* Sc$_5$BSe$_4$ [I4/m]: r2SCAN+rVV10 incompressibility 88 GPa
* Ti$_2$PdAu$_3$ [P4mm]: HSE06 hybrid DFT incompressibility 178 GPa
* MgZrRhGa [F$\bar{4}$3m]: r2SCAN meta-GGA incompressibility 134 GPa
* V$_6$O$_{13}$ [C2/m]: r2SCAN+U incompressibility 177 GPa
* BaYAgSe2S [Cmcm]: r2SCAN+rVV10 incompressibility 55 GPa
* ScF3 [Pm-3m]: DFT (PBEsol) incompressibility 96 GPa [measured: bulk modulus 60 GPa (powder, high-pressure diffraction in silicone oil)]
* Yb$_2$Mn$_{12}$P$_7$ [P$\bar{6}$]: r2SCAN meta-GGA incompressibility 81 GPa
* Mn2CoGe [Imm2]: r2SCAN meta-GGA incompressibility 114 GPa
* half-Heusler HfIrSb: r2SCAN meta-GGA incompressibility 169 GPa
* Sc$_3$Hf$_2$N$_4$ [C2/m]: r2SCAN meta-GGA incompressibility 190 GPa
* siderite (FeCO$_3$) [R$\bar{3}$c]: revTPSS incompressibility 119 GPa [measured: bulk modulus 117 GPa (siderite, 300 K)]
* CaZn2Al [Cmcm]: r2SCAN meta-GGA incompressibility 60 GPa
* TaPd$_9$Ga$_2$ [P4/mmm]: r2SCAN meta-GGA incompressibility 185 GPa
* Mn5PdS8 [F-43m]: r2SCAN meta-GGA incompressibility 77 GPa
* NbVN [P4/nmm]: DFT (PBEsol) incompressibility 284 GPa
* ordered Ba$_{0.25}$Sr$_{0.25}$Ca$_{0.5}$ [F$\bar{4}$3m]: r2SCAN meta-GGA incompressibility 13 GPa
* SrPb$_2$Cl$_6$ [Pnma]: r2SCAN meta-GGA incompressibility 29 GPa
* La5SbTe4 [I4/mmm]: r2SCAN+rVV10 incompressibility 60 GPa
* Ir$_3$ZnGa$_2$ [P4/mmm]: r2SCAN meta-GGA incompressibility 244 GPa
* Ca$_3$ZnTe$_4$ [P$\bar{4}$3m]: r2SCAN+rVV10 incompressibility 32 GPa
* NbIrSe$_4$ [Cm]: r2SCAN+rVV10 incompressibility 45 GPa
* Mg2NiO3 [P-3m1]: r2SCAN+U incompressibility 181 GPa
* tetragonal CsAgCl$_2$: r2SCAN+rVV10 incompressibility 22 GPa
* Ti$_7$Ru$_5$Os$_4$Sb$_4$ [R3m]: r2SCAN meta-GGA incompressibility 212 GPa